The measured atomic electron affinity of yttrium (Y) is 30 kJ/mol. The atomic electron affinity of the zirconium (Zr) atom is 42 kJ/mol. What is the atomic electron affinity of niobium (Nb)? It is 89 kJ/mol. The atomic electron affinity of molybdenum (Mo) is 72 kJ/mol.